{"compound": "CuZn on Ge(111)", "method": "r2SCAN with HSE06 band edges", "remark": "this method failed its lab check", "electron injection barrier [eV]": 0.47, "hole injection barrier [eV]": 0.18}
{"compound": "Ag2VO(P2O7)", "space_group": "P21/c", "method": "r2SCAN+U", "bulk modulus B [GPa]": 73}
{"compound": "AlIn2Hf", "space_group": "No. 119", "method": "HSE", "lowest zone-center optical phonon frequency (negative if imaginary) [cm^-1]": 71.39}
{"compound": "Sc2SeS2", "space_group": "No. 43", "system": "no spin", "method": "r2SCAN+rVV10", "ρ_calc [g/cm³]": 3.53, "E_coh per atom [eV per atom]": 5.57}
{"compound": "UTlBr5", "space_group": "No. 15", "method": "r2SCAN+U", "VB1–VB2 splitting in the spin channel of the VBM [eV]": 0.00}
{"compound": "SrTe2O6", "space_group": "No. 149", "method": "r²SCAN", "electron density-of-states effective mass [m_e]": 1.5, "N_c at 300 K [cm⁻³]": 4.8e+19, "ΔE to next CB [eV]": 0.64, "hole effective mass m_p* [m_e]": 3.9, "hole density-of-states effective mass [m_e]": 5.2, "effective density of states at the valence band edge at 300 K [cm⁻³]": 3e+20}
{"compound": "Li2PbGeCl6", "space_group": "R3", "method": "r2SCAN+rVV10 shifted to the HSE06 gap", "direct absorption onset at α = 1 μm⁻¹ [eV]": 4.80, "calculated onset–gap separation (E_onset − E_gap) [eV]": 0.12, "direct absorption onset at α = 10 μm⁻¹ [eV]": 4.83, "589 nm absorption coefficient due to k-conserving transitions [per μm]": 0.00, "ideal solar cell efficiency for a 0.5 μm thick absorber with direct absorption only [%]": 0.0}
{"compound": "Mo6HgS8", "space_group": "No. 148", "method": "r²SCAN", "V_zz at the Mo nucleus [×10²¹ V/m²]": 1.54, "quadrupole asymmetry parameter for molybdenum": 0.81, "unsigned quadrupole coupling constant (QCC) of Mo [MHz]": 0.817, "highest Mo NQR frequency [MHz]": 0.223}
{"compound": "orthorhombic tridymite (SiO2)", "space_group": "No. 20", "system": "+2% uniaxial strain along [100]", "expt.": "unstrained SiO2 (P42/mnm): optical gap = 8.75 eV (single crystal, 290 K, optical absorption threshold)", "method": "WC", "calculated lowest direct bandgap [eV]": 6.083}
{"compound": "Sr3As2", "space_group": "P-3m1", "method": "GGA-PBEsol", "a [Å]": 5.208, "c lattice constant [Å]": 6.723, "ρ_calc [g/cm³]": 4.340, "average nearest-neighbor distance [Å]": 3.131, "average distance between Sr and its 11 nearest neighbours [Å]": 3.509}
{"compound": "stannite Cu2MnSnS4", "space_group": "I-42m", "system": "+1.5% biaxial strain in the (110) plane", "method": "r²SCAN", "lowest zone-center optical phonon frequency (negative if imaginary) [cm^-1]": 72.34}
{"compound": "Rb4Sc3PaSe8", "space_group": "R-3m", "method": "r2SCAN+rVV10", "density of electronic states at ε_F [per eV per atom]": 0.58}
{"compound": "MgO", "expt.": "longitudinal speed of sound = 9.696 km/s (rock salt, 293 K, Hill average of single-crystal constants, resonance), transverse speed of sound = 6.049 km/s (rock salt, 300 K, Hill average from single-crystal constants, ultrasonic pulse), Debye temperature = 946 K (limit as T approaches 0 K)", "method": "vdW-DF2", "longitudinal velocity of sound [km s⁻¹]": 9.40, "transverse sound velocity [km s⁻¹]": 5.82, "Debye temperature [K]": 885}
{"compound": "AlGa12Zn6", "space_group": "No. 148", "method": "r²SCAN", "real part of the dielectric function at 633 nm": -39, "Im(ε) at 633 nm": 27}
{"compound": "MnTa2O6", "space_group": "P42/mnm", "system": "at 600 K", "method": "r2SCAN+U", "phonon thermal conductivity (κ_ph) [W m-1 K-1]": 3.4, "lattice thermal conductivity without isotope scattering [W m-1 K-1]": 3.4, "phonon thermal conductivity κ_ph in grains of size 100 nm [W m-1 K-1]": 2.9, "lattice component of thermal diffusivity [mm²/s]": 1.1, "C_V per unit volume [MJ/(m³ K)]": 3.24, "heat-capacity-weighted anharmonic phonon linewidth as a percentage of frequency": 7.2}
{"compound": "La2CoNiO6", "space_group": "R-3", "method": "v2-sregTM", "largest local spin magnetic moment μ_spin [Bohr magnetons]": 1.381}
{"compound": "Pd3MnZr4", "space_group": "No. 123", "method": "r²SCAN", "occupation n_4d per Zr atom": 3.0, "zirconium 4d band centre (filled states only, Fermi level at zero) [eV]": -2.23, "occupation n_3d per Mn atom": 5.6, "manganese 3d band centre (filled states only, Fermi level at zero) [eV]": -2.59, "occupation n_4d per Pd atom": 9.2, "palladium 4d band centre (filled states only, Fermi level at zero) [eV]": -3.82}
{"compound": "Ru2Bi4O11", "space_group": "No. 2", "system": "at 300 K", "method": "r²SCAN", "phonon thermal conductivity (κ_ph) [W m-1 K-1]": 1.8, "lattice thermal conductivity without isotope scattering [W m-1 K-1]": 1.8, "phonon thermal conductivity κ_ph in grains of size 100 nm [W m-1 K-1]": 1.6, "lattice component of thermal diffusivity [mm²/s]": 0.76, "C_V per unit volume [MJ/(m³ K)]": 2.44, "heat-capacity-weighted anharmonic phonon linewidth as a percentage of frequency": 4.2}
{"compound": "BiSc2Se(10-14)", "space_group": "No. 166", "system": "outermost layer Sc, subsurface BiSe", "method": "r²SCAN", "workfunction [eV]": 3.54}
{"compound": "FeYSb2", "space_group": "No. 129", "method": "r²SCAN", "occupation n_5p per Sb atom": 3.7, "antimony 5p band centre (filled states only, Fermi level at zero) [eV]": -3.32}
{"compound": "Au2(Se2O5)(SeO3)2", "space_group": "C2/c", "system": "Sm on Au's site, site 4c at 0.25 0.25 0, in equilibrium with the phases into which the crystal would decompose", "method": "r2SCAN with HSE06 band edges", "charge-state +1 formation energy (E_F at the VB maximum) [eV]": 0.40, "charge-state 0 formation energy (E_F at the VB maximum) [eV]": 1.02}
{"compound": "AlGa2As3", "space_group": "No. 119", "system": "+2% biaxial strain in the (001) plane", "method": "r²SCAN", "lowest zone-center optical phonon frequency (negative if imaginary) [cm^-1]": 83.77, "directionally averaged lattice thermal conductivity κ_L at 300 K [W m-1 K-1]": 33.08, "lattice contribution to the thermal conductivity normal to the c axis at 300 K [W m-1 K-1]": 36.89, "Tr(κ_L)/3 at 300 K with zero isotopic mass variance [W m-1 K-1]": 33.72}
{"compound": "B20 CoSi", "space_group": "P213", "expt.": "bulk modulus = 207 GPa", "method": "BLYP", "bulk modulus B [GPa]": 162}
{"compound": "NiDy2As2", "space_group": "No. 194", "system": "positive charge carriers (holes)", "method": "r2SCAN + SOC", "remark": "The undoped crystal's own electrons and holes change the coefficient by 10 μV/K or more up to 10²¹ per cm³ at 300 K, up to 10²¹ at 600 K and up to 10²¹ at 900 K, and the second set's often at heavier doping and lower temperature too. Those values, of which some even have their sign reversed, hang on the overlap, and on giving electrons and holes the same relaxation time. r2SCAN can close a real gap. In the DFT code and without spin-orbit coupling, HSE06 gives these bands no gap", "Seebeck coefficient at 300 K and a carrier concentration of 1e+18 cm⁻³ [uV/K]": -8, "Seebeck coefficient at 300 K and a carrier concentration of 1e+19 cm⁻³ [uV/K]": -8, "Seebeck coefficient at 300 K and a carrier concentration of 1e+20 cm⁻³ [uV/K]": -7, "Seebeck coefficient at 300 K and a carrier concentration of 1e+21 cm⁻³ [uV/K]": 0}